First-principles data

DFT-HSE06 predicts that BeAs₂ in P2₁/c, No. 14 (pressurized to 5 GPa) has an a-axis lattice constant of 8.458 Å, a lattice parameter b of 7.118 Å, a lattice constant c of 7.357 Å, a ρ_calc of 4.881 g cm⁻³, an average nearest-neighbor distance of 2.184 Å and an As-site bond length averaged over the 4 nearest neighbours of 2.296 Å.
DFT-r2SCAN gives Ru4NiCu3Al8 in Amm2 (-0.5% biaxial strain in the (010) plane) an a-axis lattice constant of 2.987 Å, a lattice parameter b of 5.869 Å, a lattice constant c of 23.56 Å, a ρ_calc of 6.991 g cm⁻³, an average nearest-neighbor distance of 2.533 Å and a shortest Ru nearest-neighbour distance of 2.509 Å.
DFT-r2SCAN predicts that CaMg₂N₂ in P3̄m1, No. 164 has an a-axis lattice constant of 3.530 Å, a lattice constant c of 6.058 Å, a ρ_calc of 2.964 g cm⁻³, an average nearest-neighbor distance of 2.212 Å, a shortest N nearest-neighbour distance of 2.114 Å and a longest N bond length in the first coordination shell of 2.253 Å. In the lab, it shows a = 3.54, c = 6.091 Å.
DFT-r2SCAN predicts that Sc2TiN3 in I4/mmm has an a-axis lattice constant of 3.117 Å, a lattice constant c of 13.17 Å, a ρ_calc of 4.667 g cm⁻³ and an average nearest-neighbor distance of 2.146 Å.
DFT-r2SCAN predicts that Ti₆ZnSn in P4/mmm, No. 123 (-1% uniaxial deformation along [001]) has an a-axis lattice constant of 4.078 Å, a lattice constant c of 16.30 Å, a ρ_calc of 5.775 g cm⁻³, an average nearest-neighbor distance of 2.845 Å, a shortest Zn nearest-neighbour distance of 2.821 Å and a longest Zn bond length in the first coordination shell of 2.884 Å.
DFT-r2SCAN gives D022 HfGa₃ an a-axis lattice constant of 3.857 Å and a lattice constant c of 9.028 Å. As measured, it has a = 3.881, c = 9.032 Å (diffraction).
DFT-r2SCAN predicts that Ti₅AuIn₄ in P4/mmm, No. 123 has an a-axis lattice constant of 2.968 Å and a lattice constant c of 20.96 Å.
RPBE predicts that Pt₂Al₃ in P3̄m1, No. 164 has an a-axis lattice constant of 4.265 Å and a lattice constant c of 5.261 Å. In the lab, it shows a = 4.209 Å (hexagonal).
DFT-PBEsol predicts that substitutional indium on the cobalt site in full-Heusler MnCo₂Si (In doping level: 12.5%) has an a-axis lattice constant of 5.694 Å, a mean distance between the dopant and its 8 nearest neighbours of 2.579 Å and a volume change per atom of 7.415 %.
DFT-r2SCAN gives MgY2ScN in P4/mmm an a-axis lattice constant of 4.953 Å, a lattice constant c of 4.399 Å, a ρ_calc of 4.016 g cm⁻³ and an average nearest-neighbor distance of 2.533 Å.
DFT-r2SCAN predicts that Zr3IrGa5 in P-62m has an a-axis lattice constant of 6.671 Å, a lattice constant c of 4.045 Å, a ρ_calc of 8.675 g cm⁻³ and an average nearest-neighbor distance of 2.626 Å.
DFT-r2SCAN gives ordered Ga₀.₇₅Al₀.₂₅P₀.₅As₀.₅ in Pmm2, No. 25 an a-axis lattice constant of 3.936 Å, a lattice parameter b of 3.936 Å, a lattice constant c of 11.11 Å, a ρ_calc of 4.321 g cm⁻³ and an average nearest-neighbor distance of 2.395 Å.
r2SCAN+rVV10 gives TiSnS₂Se₂ in P3̄m1, No. 164 an a-axis lattice constant of 3.637 Å, a lattice constant c of 11.98 Å, a ρ_calc of 4.703 g cm⁻³ and an average nearest-neighbor distance of 2.569 Å.
DFT-r2SCAN gives Sc₆P₂As₃Sb in P1̄, No. 2 an a-axis lattice constant of 3.876 Å, a lattice parameter b of 7.794 Å and a lattice constant c of 8.673 Å.
DFT-r2SCAN predicts that TiNbMoAl2 in P-1 (-1% uniaxial strain along [001]) has an a-axis lattice constant of 5.311 Å, a lattice parameter b of 5.319 Å, a lattice constant c of 6.837 Å, a ρ_calc of 6.005 g cm⁻³, an average nearest-neighbor distance of 2.651 Å and a shortest Al nearest-neighbour distance of 2.606 Å.
DFT-PBEsol predicts that Bi₂WO₆ in C2/m, No. 12 has an a-axis lattice constant of 16.18 Å, a lattice parameter b of 3.808 Å, a lattice constant c of 8.214 Å, a ρ_calc of 9.356 g cm⁻³, an average nearest-neighbor distance of 2.058 Å and a conventional unit-cell parameter β of 101.8 deg. In the lab, Bi2WO6 (Pca21) shows a density of 9.5 g/cm³.
vdW-DF-cx predicts that CaMg₂ in P6₃/mmc, No. 194 has an a-axis lattice constant of 6.226 Å and a lattice constant c of 10.002 Å. Measurements on it find a = 6.232, c = 10.12 Å (MgZn2 type (C14)).
DFT-HSE06 predicts that ordered PtGeTe₀.₅Se₀.₅ in P2₁, No. 4 (-2% uniaxial deformation along [010]) has an a-axis lattice constant of 6.177 Å, a lattice parameter b of 6.031 Å, a lattice constant c of 6.178 Å, a ρ_calc of 10.71 g cm⁻³, an average nearest-neighbor distance of 2.504 Å and a shortest Te nearest-neighbour distance of 2.603 Å.
DFT-r2SCAN predicts that ordered AgIn₀.₅Ga₀.₅S₂ in I4̄, No. 82 has an a-axis lattice constant of 5.823 Å, a lattice constant c of 10.87 Å, a ρ_calc of 4.761 g cm⁻³ and an average nearest-neighbor distance of 2.380 Å.
DFT-r2SCAN predicts that CaPtH₄ in Immm, No. 71 has an a-axis lattice constant of 3.917 Å, a lattice parameter b of 4.794 Å, a lattice constant c of 6.905 Å, a ρ_calc of 6.125 g cm⁻³, an average nearest-neighbor distance of 1.790 Å and a mean Pt–neighbor distance (4 nearest neighbors) of 1.633 Å.
DFT-HSE06 predicts that CaZnP in C2/m, No. 12 has an a-axis lattice constant of 9.831 Å, a lattice parameter b of 4.076 Å, a lattice constant c of 6.536 Å, a ρ_calc of 3.523 g cm⁻³, an average nearest-neighbor distance of 2.619 Å and a conventional unit-cell parameter β of 100.9 deg.
DFT-PBEsol predicts that PtPd2Ni4 in R3m (no spin) has an a-axis lattice constant of 2.640 Å, a lattice constant c of 43.25 Å, a ρ_calc of 12.26 g cm⁻³ and an average nearest-neighbor distance of 2.532 Å.
DFT-r2SCAN predicts that Pb3MgSe2Te2 in R3m has an a-axis lattice constant of 4.370 Å, a lattice constant c of 43.44 Å, a ρ_calc of 7.345 g cm⁻³, an average nearest-neighbor distance of 3.037 Å, a shortest Se nearest-neighbour distance of 2.839 Å and a longest Se bond length in the first coordination shell of 3.175 Å.
PBE+D3 predicts that orthorhombic perovskite LaGaO₃ has an a-axis lattice constant of 5.536 Å, a lattice parameter b of 7.820 Å and a lattice constant c of 5.531 Å. When it is measured, a = 5.49, b = 7.771, c = 5.523 Å (diffraction, on the paper's own axes).
DFT-r2SCAN gives substitutional silicon on the arsenic site (site 1 of 2) in Zn₂Sn₂NAs₃ in C2, No. 5 (1 out of 12) an a-axis lattice constant of 12.25 Å, a lattice parameter b of 5.648 Å, a lattice constant c of 5.569 Å, a mean distance between the dopant and its 4 nearest neighbours of 2.553 Å and a volume change per atom of -0.235 %.
DFT-r2SCAN gives PtTi₄Al₅ in P4/m, No. 83 (+1.2% uniaxial deformation along [001]) an a-axis lattice constant of 7.172 Å, a lattice constant c of 3.069 Å, a ρ_calc of 5.486 g cm⁻³, an average nearest-neighbor distance of 2.679 Å, a shortest Pt nearest-neighbour distance of 2.586 Å and a longest Pt bond length in the first coordination shell of 2.586 Å.
PBE+U gives Fe2GeO4 in Fd-3m an a-axis lattice constant of 8.544 Å. In experiments on it, a = 8.408 Å (spinel, X-ray powder diffraction).
DFT-PBEsol gives Na2H4AlO4Cl in P4/nmm an a-axis lattice constant of 7.549 Å, a lattice constant c of 4.947 Å, a ρ_calc of 2.079 g cm⁻³ and an average nearest-neighbor distance of 1.389 Å. In experiments on it, a = 7.541, c = 5.059 Å (single crystal, single-crystal X-ray diffraction).
DFT-r2SCAN predicts that CaPbF₆ in Fm3̄m, No. 225 (pressurized to 4 GPa) has an a-axis lattice constant of 8.451 Å, a ρ_calc of 3.975 g cm⁻³ and an average nearest-neighbor distance of 2.061 Å. In experiments on CaPbF6 (Fm-3m) at ambient pressure, a = 8.476 Å (diffraction).
DFT-r2SCAN predicts that substitutional tungsten on the zirconium site in ScZr₃O in R3̄m, No. 166 (1 out of 21) has an a-axis lattice constant of 6.385 Å, a lattice constant c of 7.850 Å, a mean distance between the dopant and its 2 nearest neighbours of 2.185 Å and a volume change per atom of -1.359 %.
r2SCAN+rVV10 gives an ultrathin sheet of SnAt₂ an a-axis lattice constant of 4.535 Å, an average nearest-neighbor distance of 3.263 Å and a thickness d from the bottommost to the topmost atom of 3.895 Å.
DFT-HSE06 gives Cu₂CdSiSe₂Te₂ in C2, No. 5 (-3% uniaxial deformation along [001]) an a-axis lattice constant of 12.84 Å, a lattice parameter b of 6.029 Å, a lattice constant c of 5.767 Å, a ρ_calc of 5.614 g cm⁻³, an average nearest-neighbor distance of 2.441 Å and a shortest Te nearest-neighbour distance of 2.522 Å.